PET-MAD-S 1.6 (machine-learned potential) gives ZrPo in P63/mmc a volume of 26.7 Å3/atom. Experimentally, it has a volume of 24.30 Å³/atom (diffraction).

r2SCAN gives Y2InGe2 in Cmmm a volume of 23.4 Å3/atom.

r2SCAN gives ordered SnS0.25Se0.25Te0.5 in R3m (+2.4% biaxial strain parallel to (11-20)) a volume of 30.5 Å3/atom.

PET-OMAD-S+D3(BJ) (machine-learned potential) gives Bi3SbS4Br4 in P1 a volume of 25.1 Å3/atom.

r2SCAN+rVV10 gives ordered Hg0.5Zn0.5GaAsSe in Pm a volume of 23.9 Å3/atom.

PET-OMat-S (machine-learned potential) predicts that CdY2Cu2 in P4/mbm has a volume of 21.2 Å3/atom.

r2SCAN predicts that SiO2 in I4/m has a volume of 9.4 Å3/atom. In experiments on SiO2 (P3121), the volume is 12.58 Å³/atom (diffraction).

r2SCAN gives Na3LaU2N6 in C2/m a volume of 15.6 Å3/atom.

HSE06 gives ordered Sr0.5Ca0.5Te2 in P4/nbm a volume of 33.1 Å3/atom.

r2SCAN predicts that Rb2LaHgF8 in P-1 has a volume of 18.0 Å3/atom.

PBEsol predicts that Sc4GaN5 in I-4m2 has a volume of 13.7 Å3/atom.

r2SCAN predicts that EuPdIn in Pnma has a volume of 23.6 Å3/atom. Measurements on EuPdIn (Pnma) find a volume of 23.71 Å³/atom (diffraction).

PBEsol predicts that Zn2TiO4 in Imma has a volume of 10.8 Å3/atom. When Zn2TiO4 (P4322) is measured, the volume is 10.81 Å³/atom (diffraction).

r2SCAN+rVV10 gives zinc aluminum selenide (ZnAl2Se4) in P-42m (uniaxial strain ε = +0.75% along [110]) a volume of 23.7 Å3/atom. Experimentally, unstrained ZnAl2Se4 (I-4) has a volume of 23.58 Å³/atom (diffraction).

r2SCAN predicts that ordered LaIn0.5Ga1.5Al2 in Amm2 has a volume of 21.3 Å3/atom.

r2SCAN+rVV10 predicts that In2BP3O12 in P63/m has a volume of 12.4 Å3/atom. When it is measured, the volume is 12.42 Å³/atom (293 K, diffraction).

r2SCAN predicts that double perovskite tricalcium tungstate has a volume of 12.8 Å3/atom. When it is measured, the volume is 12.91 Å³/atom (diffraction).

PET-OMat-S (machine-learned potential) predicts that MoNi2 in P6/mmm has a volume of 12.3 Å3/atom.

r2SCAN gives Pd9AlIn2 in Immm (+0.8% biaxial strain parallel to (001)) a volume of 15.6 Å3/atom.

r2SCAN+rVV10 gives Sr2ScZrAs4 in P2/m a volume of 24.9 Å3/atom.

PBEsol gives 6H-zinc sulfide (uniaxial strain ε = -3% along [11-20]) a volume of 19.0 Å3/atom. Measurements on unstrained ZnS (4-layer polytype, P63mc) find a volume of 19.81 Å³/atom (diffraction).

r2SCAN+rVV10 predicts that α-beryllium sulfate has a volume of 11.3 Å3/atom. As measured, it has a volume of 11.59 Å³/atom (diffraction).

r2SCAN gives Hf3Fe in P4/mmm a volume of 18.9 Å3/atom.

r2SCAN predicts that lithium tantalate (LiTaO3) in Pnma has a volume of 10.6 Å3/atom. In the lab, LiTaO3 (R3c) shows a volume of 10.57 Å³/atom (293 K, diffraction).

r2SCAN gives Cm6NiSi2 in P-62m a volume of 25.1 Å3/atom.

r2SCAN gives YPdB4 in I4/mmm a volume of 11.0 Å3/atom.

r2SCAN gives BaGe2O4 in P21/c a volume of 18.8 Å3/atom.

r2SCAN gives Hf5Co in Cmcm a volume of 20.0 Å3/atom.

r2SCAN gives Zr4N3 in C2/m a volume of 13.9 Å3/atom.

LDA gives BaZrPd2Sb2 in P-3m1 a volume of 23.6 Å3/atom.

r2SCAN+U gives Rb2CuNiO4 in Fdd2 a volume of 21.1 Å3/atom.

PBEsol predicts that Ca3Hf2ZrSb6 in Cm has a volume of 27.4 Å3/atom.